Compound, Space group, Functional, Remark, Result, experimental value
Co2Sr3O6, No. 12, r2SCAN+U, -, μ_0M_s 0.00 T, "Co2Sr3O6 (R-3c): saturation moment per atom = 0.4091 μB (powder, in a saturating field, SQUID magnetometry)"
Ruddlesden–Popper Co3La4O10, No. 139, r2SCAN+U, -, μ_0M_s 0.28 T; magnitude of the spin polarization at the Fermi level 100 %; E(lowest non-FM order) − E(FM) 5 meV per magnetic atom, -
Rh2CoGa, Fm-3m, DFT (r2SCAN), -, μ_0M_s 0.66 T; magnitude of the spin polarization at the Fermi level 87 %; E(lowest non-FM order) − E(FM) 98 meV per magnetic atom, -
cesium silver iron chloride (Cs2AgFeCl6), No. 225, r2SCAN+U, -, μ_0M_s 0.00 T; E(lowest non-FM order) − E(FM) -39.3 meV per magnetic atom, -
MnCuF4, No. 13, r2SCAN+U, -, μ_0M_s 0.65 T, -
Mn3W2Br12, P2/m, r2SCAN+U+rVV10, the magnetic order is undecided, μ_0M_s 0.12 T; E(lowest non-FM order) − E(FM) -119.6 meV per magnetic atom, -
PdFeF5, No. 20, r2SCAN+U, -, μ_0M_s 0.00 T, -
europium hydroxide (Eu(OH)3), No. 2, r2SCAN+rVV10, the magnetic order is undecided, μ_0M_s 1.10 T; E(lowest non-FM order) − E(FM) 1 meV per magnetic atom, -